compound & symmetry & case & functional & remark & result & lab value \\
\hline
HgGaAlSiAs4 & I-4 & - & HSE06 & - & calculated band gap 1.41 eV & - \\
BaAl₄Sb₂O₁₂ & I4/m & electron carriers & HSE06 with spin–orbit coupling & - & highest power factor over relaxation time (300 K) 2.7 ×10¹⁰ W/(m K² s); highest power factor over relaxation time (600 K) 7.3 ×10¹⁰ W/(m K² s); highest power factor over relaxation time (900 K) 13 ×10¹⁰ W/(m K² s) & - \\
Cs₃K₂AgSb₂ & R-3m & - & r²SCAN+rVV10 shifted to the HSE06 gap & - & refractive index at long wavelengths 2.54; electronic permittivity 6.46; refractive index at 589 nm 3.31; birefringence at long wavelengths 0.309; birefringence at 589 nm 0.759; onset of direct absorption at 1 per μm 2.12 eV & - \\
CsAgI₂ & P4/nmm & - & MS0 & - & hole mass (harmonic mean over directions) 0.638 m_e & - \\
MgHg₂S₃ & Cmc2₁ & Hg_S defect & HSE06 & - & transition level above valence band (+2/+1) 1.70 eV; transition level below conduction band (+2/+1) 0.05 eV; transition level above valence band (+1/0) 1.74 eV; transition level below conduction band (+1/0) 0.01 eV & - \\
LiGdNiGe & F-43m & - & r2SCAN & - & energy above hull 79 meV/atom; cohesive energy 4.06 eV/atom; density 7.80 g/cm³ & - \\
MnCuAl2 & P4/mmm & - & PBEsol+DMFT at 600 K with a fixed double counting, paramagnetic & - & paramagnet's gap by DMFT 0.0 eV; largest instantaneous local moment along one axis by DMFT 2.92 μB; paramagnet's largest lasting local moment along one axis by DMFT 2.51 μB & - \\
I4/mmm Pt2Si(112) on Fd-3m CoAl2O4(110) & - & - & r²SCAN+rVV10 & this method failed a lab check: work of separation & work of separation 1.35 J/m² & - \\
RuNi₂Cu₂Al₅ & P4/mmm & - & PET-OMat-S (machine-learned potential) & - & formation energy -0.51 eV/atom & - \\
FePtNi & - & (100) thin film, about 8 Å thick (on the ordered crystal's own axes), with Mn for the outermost Fe & HSE06 & - & density of states within about 0.2 eV of the Fermi level 0.248 states/eV per atom; spin polarisation near the Fermi level -4.82 %; largest spin moment on one atom 4.252 μB & - \\
ZrS2 & Fd-3m & at 300 K & r2SCAN & - & frequency below which heat is carried in 100 nm grains (50%) 60 cm-1; frequency below which heat is carried in 100 nm grains (90%) 98 cm-1 & - \\
SrMnGe₂S₆ & C2/c & - & r²SCAN+rVV10 & - & electrons per atom (filled shells, Mn 3d) 5.3; band centre from the valence band top (filled shells, Mn 3d) -2.41 eV; electrons per atom (filled shells, Ge 4s) 1.2; band centre from the valence band top (filled shells, Ge 4s) -10.07 eV; electrons per atom (filled shells, Ge 4p) 2.1; electrons per atom (filled shells, S 3p) 4.8 & - \\
Ta3Ga7 & C2/m & - & r2SCAN & - & reflectance (450 nm) 52 %; reflectance (550 nm) 53 %; reflectance (633 nm) 53 %; reflectance (650 nm) 53 % & - \\
CrB-type YGe & - & +1.2% shear strain between [010] and [100] & r2SCAN & without LO-TO splitting & highest zone-center phonon frequency 207 cm-1 & - \\
TiMnIrSi & F-43m & - & r2SCAN & - & shear modulus 138 GPa; Young's modulus 351 GPa; Poisson ratio 0.27; density 10.6 g/cm³; hydrostatic bulk modulus 258 GPa; universal anisotropy index 0.02 & - \\
CsCu2IBrCl & P21/m & - & r²SCAN+rVV10 & - & quadrupole coupling size (Cu) 12.8 MHz; highest NQR line (Cu) 7.12 MHz; field gradient Vzz (I) 20.4 ×10²¹ V/m²; field gradient's asymmetry (I) 0.95; quadrupole coupling size (I) 340 MHz; highest NQR line (I) 90.6 MHz & - \\
MgNiPtAl & F-43m & - & r2SCAN & - & elastic constant (C11) 163 GPa; elastic constant (C12) 148 GPa; elastic constant (C44) 92.3 GPa & - \\
TaMo₂B₂ & P4/mbm & - & r2SCAN & - & unscreened plasma energy of free electrons 5.07 eV; least unscreened plasma energy over polarisations 4.60 eV; sunlight absorbed by an opaque piece 40 %; daylight through a 10 nm film 21 %; width of hyperbolic range 0.00 eV; mean interband ε2 from 800 to 2500 nm 40 & - \\
Sc₂Ru₁₂P₇ & P-6 & - & isotropic Eliashberg theory in r²SCAN & - & superconducting temperature by isotropic Eliashberg theory in r2SCAN 1.0 K & - \\
Ni₂AuSn₂Sb₂ & R-3m & - & r2SCAN & - & elastic constant (C11) 137 GPa; elastic constant (C12) 76.7 GPa; elastic constant (C13) 75.3 GPa; elastic constant (C33) 155 GPa; elastic constant (C44) 33.1 GPa; elastic constant (C14) -15.6 GPa & - \\
Cs₃AcU₂Te₆ & C2/m & - & r²SCAN+rVV10 & - & mean Bader charge (Cs) 0.76 e; mean Bader charge (Ac) 1.91 e; mean Bader charge (U) 1.73 e; mean Bader charge (Te) -1.28 e & - \\
EuZn₂Si₂O₇ & Cmcm & - & r2SCAN & - & formation energy -2.65 eV/atom & - \\
carbon dioxide & Pnma & - & rev-vdW-DF2 & - & volume 15.6 Å³/atom & CO2 (Pa-3): volume = 14.82 Å³/atom (150 K, diffraction) \\
C2H4O2N2 & P21/c & - & r²SCAN+rVV10 & - & energy above hull 232 meV/atom; cohesive energy 4.46 eV/atom; density 1.71 g/cm³ & - \\